First-principles data

Measurements on O7Si2Y2 (C2/m) find a volume of 12.91 Å³/atom (100 K, diffraction). thortveitite-type O$_{7}$Si$_{2}$Y$_{2}$ was studied in r²SCAN, at 300 K with vibrations, where its equilibrium volume at room temperature (r2SCAN + phonons) equals 13.11 Å³/atom.
Within r²SCAN, at 300 K with vibrations, N$_{4}$W$_{2}$Zr in Cc is found to have an equilibrium volume at room temperature (r2SCAN + phonons) of 11.54 Å³/atom.